Hf3NV (No. 63) by BEEF-vdW -> calculated E_gap 0.0 eV
ordered BeSiP1.5Sb0.5 (No. 5), on the lattice of Be2Si2P3As by HSEsol -> calculated E_gap 1.1 eV
S2Sc2Se2Te3Y2 (No. 10) by HSE06 -> calculated E_gap 0.8 eV
Hf2RhRu (No. 123), 1 + 1 superlattice by HSE06 -> calculated E_gap 0.0 eV
BaO3Sb (No. 12) by HSE06 -> calculated E_gap 1.5 eV; vs measured: BaO3Sb (breathing-distorted cubic perovskite, Fm-3m): smallest direct gap = 2.54 eV (powder, 300 K, diffuse reflectance spectroscopy)
BaSe2Te (No. 10) by HSE06 -> calculated E_gap 0.8 eV
Ag7Cu2 (No. 2) by HSE06 -> calculated E_gap 0.0 eV
Al5C3N (No. 186) by HSE06 -> calculated E_gap 1.6 eV; vs measured: Al5C3N (alloy, P63/mmc): band gap = 2.2 eV
Sc5SiTe4 (No. 87) by r²SCAN -> calculated E_gap 0.0 eV
scheelite europium(III) vanadate by HSE06 -> calculated E_gap 3.0 eV
Gd0.25Y0.75TaO4 (No. 15), statistically disordered mixed crystal by HSE06 -> calculated E_gap 5.7 eV
AuCuS (No. 67) by HSEsol -> calculated E_gap 2.5 eV
Cd2GaLiO4 (No. 121) by HSE06 -> calculated E_gap 2.5 eV
AgO5PPd (No. 2) by HSE06 -> calculated E_gap 0.6 eV
Sc6C2SeS3 (C2/m) by r²SCAN -> calculated E_gap 0.0 eV
Al4In2P3Sb3 (No. 156) by SCAN0 -> calculated E_gap 1.1 eV